Within r2SCAN+U, K₄Cr₂O₇ (space group C2) is found to have a hole mass (at 12° from [101]) of 3.4 m_e, a hole mass (along b) of 12 m_e and a hole mass (at 8° from [10−1]) of 19 m_e. Within r2SCAN+rVV10, Fr₅KH₆ (space group C2/m) is found to have a calculated least direct gap of 2.29 eV, a calculated band gap with spin-orbit coupling of 2.25 eV and a calculated least direct gap with spin-orbit coupling of 2.27 eV. a PrN (100)/monoclinic BiVO₄ (010) stack was studied in r2SCAN+rVV10, where its work of separation equals 1.05 J/m², its shortest distance across equals 2.55 Å and its interface dipole equals -1.67 eV. YbHCl (space group P4/nmm) (at 300 K) was studied in DFT (r2SCAN), where its lattice thermal conductivity within one 100 nm grain (a) equals 2.9 W/(m K), its lattice thermal conductivity within one 100 nm grain (b) equals 2.9 W/(m K) and its lattice thermal conductivity within one 100 nm grain (c) equals 0.97 W/(m K). Within hybrid DFT (HSE06), F_Te in tetradymite-type Bi₂TeSe₂ is found to have a transition level above valence band (+1/-1) of 0.91 eV and a transition level below conduction band (+1/-1) of 0.28 eV. Within MACE-MPA-0+D3(BJ) (machine-learned potential), Mg₂SnSiN₄ (space group I-4) (-3% (001) biaxial strain) is found to have a volume of 12.0 Å³ per atom. Sr₆PaO₈ (space group Fm-3m) was studied in DFT (r2SCAN), where its energy above hull equals 30 meV/atom, its cohesive energy equals 5.80 eV/atom, its density equals 5.38 g/cm³ and its formation energy with spin-orbit coupling equals -3.140 eV/atom. InGeSb (space group P6₃mc) (using the InSnSb cell parameters) was studied in DFT (r2SCAN) (remark: without LO-TO splitting), where its top optical phonon equals 156 cm⁻¹. Within r2SCAN+rVV10, BaUP₂S₈ (space group P4₂/mbc) (for T = 600 K) is found to have a frequency below which heat is carried in 100 nm grains (50%) of 30 cm-1 and a frequency below which heat is carried in 100 nm grains (90%) of 69 cm-1. Ag₂HgSiSe₂S₂ (space group P1) was studied in r2SCAN+rVV10, where its bulk modulus equals 49 GPa. CaIr2GaAs (space group P4/nmm) was studied in DFT (r2SCAN), where its shear modulus equals 52.6 GPa, its Young's modulus equals 141 GPa, its Poisson ratio equals 0.34, its density equals 10.6 g/cm³, its hydrostatic bulk modulus equals 149 GPa and its universal anisotropy index equals 0.16. Within DFT (r2SCAN), NiB₄N₄ (space group Pmm2) is found to have an energy of formation of -1.08 eV per atom. Within r2SCAN+rVV10, amorphous Al₀.₄₆La₀.₂₄Y₀.₁₉B₀.₁₁O₀.₇₃₄N₀.₅₁ (remark: a learned potential made the glass) is found to have a density of 4.461 g/cm³, a Young's modulus of 106.672 GPa, a mean coordination of the cations of 4.893, a mean bond length of 2.152 Å and a formation energy of -2.547 eV/atom. Mo2AlSb3 (space group P-4m2) was studied in MACE-MPA-0 (machine-learned potential), where its lowest optical phonon at the zone centre (negative if imaginary) equals 91.20 cm⁻¹. Within DFT (r2SCAN), Ti₃Ir₄Al₈ (space group Fm-3m) is found to have a states at the Fermi level per eV per atom of its element (Ti 3d) of 0.79, a states at the Fermi level per eV per atom of its element (Ir 5d) of 0.22 and a states at the Fermi level per eV per atom of its element (Al 3p) of 0.15. YScSe₃ (space group Pnma) was studied in DFT (r2SCAN), where its highest phonon frequency equals 301 cm-1, its highest longitudinal phonon frequency at gamma equals 301 cm-1, its mean phonon frequency equals 148 cm-1, its Debye temperature of the mean phonon frequency equals 284 K, its widest phonon gap equals 0 cm-1 and its zero point energy equals 27.6 meV/atom. Within DFT (r2SCAN), β-Nb2N (space group P-31m) is found to have an interband ε2 (3 eV) of 20 and an interband ε2 (5 eV) of 9.2. InGa₇O₁₂ (space group P-1) was studied in DFT (r2SCAN), where its bulk over shear modulus equals 2.32, its longitudinal sound speed equals 6.73 km/s, its transverse sound speed equals 3.52 km/s, its mean sound speed equals 3.94 km/s, its Debye temperature equals 528 K and its minimum lattice thermal conductivity equals 1.6 W/(m K). Within DFT (r2SCAN), Cr₄GeSiC₂ (space group P-6m2) is found to have an electrons per atom (filled shells, Cr 3d) of 5.1, a band centre from the Fermi level (filled shells, Cr 3d) of -2.71 eV, an electrons per atom (filled shells, Ge 4s) of 1.4, a band centre from the Fermi level (filled shells, Ge 4s) of -9.10 eV, an electrons per atom (filled shells, Ge 4p) of 2.8 and a band centre from the Fermi level (filled shells, Ge 4p) of -4.03 eV. Within r2SCAN+rVV10, C11H9N5O (space group P21) is found to have an electron density of states mass of 3.6 m_e, an effective density of conduction states at 300 K of 1.7e+20 per cm³, a distance to the next conduction band of 0.00 eV, a hole mass of 2.8 m_e, a hole density of states mass of 4.1 m_e and an effective density of valence states at 300 K of 2.1e+20 per cm³. Within DFT (r2SCAN), Cd₃Hg₃Se₂Te₄ (space group Cm) (-1.2% [010] uniaxial strain) is found to have a volume of 33.0 Å³ per atom. Within r2SCAN+rVV10, K₂Tl₃InI₆ (space group C2/m) is found to have a quadrupole coupling size (In) of 0.722 MHz and a highest NQR line (In) of 0.119 MHz. Within r2SCAN+U, ZnNi₃B₄O₁₀ (space group P1) is found to have an electrons per atom (filled shells, O 2p) of 5.1 and a band centre from the valence band top (filled shells, O 2p) of -3.60 eV. SrZnMoF₇ (space group P2₁/c) was studied in DFT (r2SCAN), where its shear modulus equals 15 GPa and its Young's modulus equals 41 GPa. silver(I) sulfate (space group I-42m) was studied in hybrid DFT (HSE06), where its calculated band gap equals 2.62 eV. Measurements on Ag2SO4 (orthorhombic, Fddd) find a band gap of 3.86 eV (powder, 300 K, UV-vis-NIR diffuse reflectance). hcp Y (space group P63/mmc) was studied in optB86b-vdW, where its elastic constant C33 equals 87.2 GPa and its elastic constant C44 equals 25.7 GPa. Measurements on it find a C33 of 76.9 GPa (hcp, single crystal, 300 K) and a C44 of 25.3 GPa (hexagonal, single crystal, 200 K). Within DFT (r2SCAN), Zr2CN (space group R-3m) is found to have a ratio of the second-greatest to the greatest of the three principal plasma energies of 0.97, a share of sunlight that a flat surface absorbs of 44 %, a transmittance of daylight through a film 10 nm thick of 67 %, a plasmonic quality −ε1/ε2 at 800 nm of 1.508, a reflectance at 800 nm of 69 % and a contrast of the reflectance between polarisations at 800 nm of 10 points. Ba₃Ag₉Ga₂ (space group Immm) was studied in DFT (r2SCAN), where its interband ε2 (0.5 eV) equals 84, its interband ε2 (0.75 eV) equals 59, its interband ε2 (1 eV) equals 35, its interband ε2 (1.25 eV) equals 29, its interband ε2 (1.5 eV) equals 21 and its interband ε2 (2 eV) equals 13. The (311) surface of Sr₂Ta₄H₁₃ (space group F-43m) was studied in DFT (r2SCAN) (remark: perhaps lowered by a distortion), where its surface energy equals 1.08 J/m². Within DFT (r2SCAN), BaCrCoP₂ (space group I-4m2) is found to have a log moment slope with log volume of 2.11 and a hydrostatic bulk modulus of 64.6 GPa. Holes in CuScHfSe4 (space group Imma) was studied in r2SCAN+SOC (remark: The undoped crystal's own electrons and holes change the coefficient by 10 μV/K or more up to 10¹⁹ per cm³ at 300 K, up to 10²⁰ at 600 K and up to 10²⁰ at 900 K, and the second set's often at heavier doping and lower temperature too. Those values, of which some even have their sign reversed, hang on the gap, and on giving electrons and holes the same relaxation time. r2SCAN usually makes a gap too narrow. HSE06 gives these bands a gap of 0.47 eV), where its highest power factor over relaxation time (with a coefficient of at least 100 microvolt per K, 300 K) equals 4.6 ×10¹⁰ W/(m K² s) and its highest power factor over relaxation time (with a coefficient of at least 100 microvolt per K, 600 K) equals 19 ×10¹⁰ W/(m K² s). Within r2SCAN+rVV10, C₁₁H₁₆ClN₅O₂ (space group Cc) is found to have an energy above hull of 246 meV/atom, a cohesive energy of 4.56 eV/atom and a density of 1.58 g/cm³.